Simulation summary

- La₂Rh₄CuP₃ [P-4m2]: DFT (r2SCAN) La 5d projected DOS at the Fermi level (states/eV per La atom) 0.38, La 4f projected DOS at the Fermi level (states/eV per La atom) 0.059, Rh 4d projected DOS at the Fermi level (states/eV per Rh atom) 0.53, Cu 3d projected DOS at the Fermi level (states/eV per Cu atom) 0.13, P 3p projected DOS at the Fermi level (states/eV per P atom) 0.25
- W₄Mo₅ [I4/mmm]: DFT (r2SCAN) mean imaginary dielectric constant ε₂ due to interband transitions at wavelengths of 800 to 2500 nm 20
- AgAu₃ [I4/mmm]: DFT (r2SCAN) ε″ (interband, 3 eV) 7.2, ε″ (interband, 5 eV) 4.5
- C₉H₈ClNO₃ [P-1]: r2SCAN with spin–orbit coupling VB spin splitting 0.00 meV, valence-band linear Rashba/Dresselhaus spin-splitting coefficient 0.00 eV Å, magnitude of the conduction-band spin splitting 0.00 meV, spin-splitting strength α in the conduction band 0.00 eV Å
- Y₂CuB₄O₁₀ [P2₁/c]: r2SCAN and HSE06 max. polar LO freq. 1295 1/cm
- Zr₁₅WO₃₂ [I-42m]: DFT (r2SCAN) bulk modulus K 184 GPa
- half-Heusler HfPtGe(110) surface: DFT (r2SCAN) surface energy σ 2.2 J m⁻²
- FeCr₂SeS₃ [Imm2]: r2SCAN shifted to the HSE06 gap computed E_onset − Eg 0.45 eV, threshold energy for direct absorption of 10 per micrometer 1.83 eV, linear absorption coefficient (direct transitions, 589 nm) 58 per μm, ideal PCE at 0.5 μm absorber thickness (direct transitions only) 18.6 %
- Y₂IrPtC [P4/mmm]: DFT (r2SCAN) C 2p orbital occupancy per atom 3.3, centroid of the occupied C 2p PDOS (EF = 0) -4.12 eV
- Y₂Cr₂C₃ [C2/m]: DFT (r2SCAN) ΔEf -0.3 eV atom⁻¹
- LaV₃O₉ [P2₁/m]: AMSET (on r2SCAN's bands) electron mobility (μe) in the PD 2.4 cm²/(V s), μp in the photodiode 0.9 cm²/(V s)
- AgCuMgF6 [P-31c]: r2SCAN and HSE06 low-frequency dielectric constant 11
- FeSbO₂F₂ [C2/c]: r2SCAN+U shifted to the HSE06 gap computed E_onset − Eg 0.05 eV, threshold energy for direct absorption of 10 per micrometer 2.66 eV, linear absorption coefficient (direct transitions, 589 nm) 0.00 per μm, ideal PCE at 0.5 μm absorber thickness (direct transitions only) 14.5 %
- EuZn2P2 [P-3m1]: PBE0 net spin moment 1.4 μ_B/atom; vs measured: saturation moment per atom 1.4 μB (trigonal anti-La2O3 (CaAl2Si2) type, single crystal, in a saturating field, magnetisation versus field)
- CsPu₂Cl₅ [Immm]: r2SCAN+rVV10 shortest Pu–Cl bond length 2.84 Å, shortest Cs–Cl bond length 3.58 Å
- Y₈GeAs₄S₃ [R-3m]: DFT (r2SCAN) Y 4d projected DOS at the Fermi level (states/eV per Y atom) 0.34, Ge 4s projected DOS at the Fermi level (states/eV per Ge atom) 0.002, Ge 4p projected DOS at the Fermi level (states/eV per Ge atom) 0.14, As 4s projected DOS at the Fermi level (states/eV per As atom) 0.002, As 4p projected DOS at the Fermi level (states/eV per As atom) 0.068, S 3p projected DOS at the Fermi level (states/eV per S atom) 0.043
- HfTiN2 [P4/mmm]: Eliashberg theory (on r2SCAN's linear response, with PBEsol's spin-orbit correction) linear specific heat coefficient γel (r2SCAN, incl. any SOC correction) 7.74 mJ/(mol K²), superconducting transition temperature from anisotropic Eliashberg theory in r2SCAN, including any correction for spin-orbit coupling 18.1 K, λe-ph 1.04, superconducting transition temperature from isotropic Eliashberg theory 16.1 K, r2SCAN pairing gap variation over the Fermi surface, with spin-orbit correction if any 64 %, clean-limit London penetration depth (r2SCAN, with any spin-orbit correction) 36 nm
- Pt₇Ni [Fm-3m]: DFT (r2SCAN) electronic density of states near the Fermi level (within about 0.2 eV) 1.398 states/eV per atom, spin polarization around the Fermi energy -32.42 %, largest local magnetic moment (spin contribution) 1.123 Bohr magnetons
- Cu₂NbGe [P4/mmm]: DFT (r2SCAN) average volume of copper atoms by Bader partitioning 12.9 Å3, average volume of niobium atoms by Bader partitioning 13.9 Å3, average volume of germanium atoms by Bader partitioning 16.4 Å3
- TiReB [Cmcm]: DFT (r2SCAN) crystallographic density Dx 11.58 g cm⁻³, decomposition energy (negative if stable) 5 meV per atom, atomisation energy per atom 6.90 eV atom⁻¹, density of states at the Fermi energy 0.28 per eV per atom
- A15 W(111)/cubic ZrO₂(111): r2SCAN+rVV10 with HSE06 band edges (remark: this method failed a lab check: a barrier's change between two metals on one substrate) n-type SBH 1.37 eV, p-type SBH 3.63 eV
- Ge/AlGaAs (Al content 43.75%) interface, coherently strained to (110)-oriented GaAs: HSE06 with spin–orbit coupling (remark: this method failed a lab check: barrier for electrons) barrier height for electrons going from the first layer to the second layer 0.334 eV
- Na₄LaCe₃S₈ [R-3m]: DFT (r2SCAN) electron density-of-states effective mass 9.4 m_0, electron effective density of states (Nc) at 300 K 7.2e+20 cm⁻³, gap to the next-higher conduction band in the same spin channel 0.01 eV, energy of the opposite-spin conduction band minimum above the CBM 0.05 eV, hole DOS effective mass 19 m_0, NV (300 K) 2.1e+21 cm⁻³
- BaNb3O7N [Cm], (40-1) surface: DFT (r2SCAN) surface energy σ 0.7 J m⁻²
- monoclinic lithium metaborate: DFT (r2SCAN) optical permittivity ε_opt 2.51, ionic dielectric constant 2.64, index of refraction (n) 1.58, birefringence Δn 0.124, normal-incidence reflectivity from ε∞ 0.051, electronic polarizability volume 2.94 Å³ per formula unit
- ScZr7Ru [R3]: DFT (r2SCAN) mean atomic volume 22 Å3/atom
- C₈H₇BrO₂Ru [P-1]: r2SCAN with spin–orbit coupling VB spin splitting 0.00 meV, valence-band linear Rashba/Dresselhaus spin-splitting coefficient 0.00 eV Å, magnitude of the conduction-band spin splitting 0.00 meV, spin-splitting strength α in the conduction band 0.00 eV Å
- 211 MAX phase Ti₂AlC: DFT (r2SCAN) bulk modulus K 147 GPa; vs measured: bulk modulus 144 GPa (polycrystal, ultrasonic speeds of sound)
- cesium hexabromotungstate(IV) [Fm-3m]: r2SCAN+U+rVV10 pressure coefficient of the band gap dE_g/dP -73.5 meV/GPa, computed ∂Eg/∂(ln V) 1.15 eV, computed rate of change of the minimum vertical gap with the natural logarithm of volume 0.68 eV, logarithmic volume derivative of the magnetic moment 0.05, bulk modulus (K) 15.6 GPa
- BeAg₂PbSe₄ [I-4]: HISS+SOC computed direct band gap 1.097 eV, hole conductivity effective mass (directional harmonic mean) 0.293 m_0
- distrontium rhodate [I4/mmm]: DFT (r2SCAN) computed energy band gap 0.0 eV
- BaCu₂Sb₂ [P4/nmm]: DFT (r2SCAN) shortest Cu–Sb bond length 2.66 Å, shortest Ba–Cu bond length 3.47 Å